First-principles data

Tl3VSe4 in I-43m, Fe substituting for vanadium
functional: r²SCAN+rVV10 with HSE06 band edges
remark: further charges may be stable
d_FC (electron capture, initial charge state -1): 0.36 eV
average vibrational quantum for electron capture by a centre of charge -1: 19 meV
emission linewidth at 300 K for electron capture by the -1 charge state: 0.33 eV

SrCeN2 in R-3m, calculated at 300 K
functional: r2SCAN
ω at 50% κ_ph accumulation (100 nm grains): 98 cm⁻¹
ω at 90% κ_ph accumulation (100 nm grains): 235 cm⁻¹

HfZr5Al6 in Imm2, near configuration
functional: HISS
remark: doubtful: it includes the strain energy of another functional's geometry
defect–defect interaction energy (negative if attractive): 0.004 eV

a-Ta–Ga–Zn–O (17.9 at.% Ta, 8.9 at.% Ga, 7.6 at.% Zn and 65.6 at.% O)
functional: r²SCAN+rVV10
remark: a learned potential made the glass
harmonic lattice specific heat C_V at 500 K: 0.408 J g⁻¹ K⁻¹
harmonic lattice specific heat C_V at 600 K: 0.423 J g⁻¹ K⁻¹

Au8Zn in I4/mmm
functional: r2SCAN
Au 5d PDOS at E_F (states/eV/Au atom): 0.098
Zn 3d PDOS at E_F (states/eV/Zn atom): 0.004

CdSb-type zinc monoantimonide
functional: r²SCAN+D4
B_0: 58 GPa
measured: bulk modulus 54.75 GPa (single crystal, 300 K, Hill average of ultrasonic elastic constants)

Pt3Sn2Sb in Cmcm
functional: r2SCAN
Drude plasma frequency: 5.58 eV
rms electron group velocity at E_F: 7.56 ×10⁵ m/s
product of resistivity and mean free path: 13.2 ×10⁻¹⁶ Ω m²
lowest plasma frequency ω_p: 5.11 eV
maximum plasma frequency: 5.86 eV
best-axis ρλ: 11.9 ×10⁻¹⁶ Ω m²

orthorhombic lanthanum yttrium oxide (100) with a hexagonal tungsten diselenide (0001) overlayer
functional: r²SCAN+rVV10
work of separation per unit area: 0.44 J m-2
shortest film–substrate distance: 3.04 Å
interface dipole potential step ΔV: 0.10 eV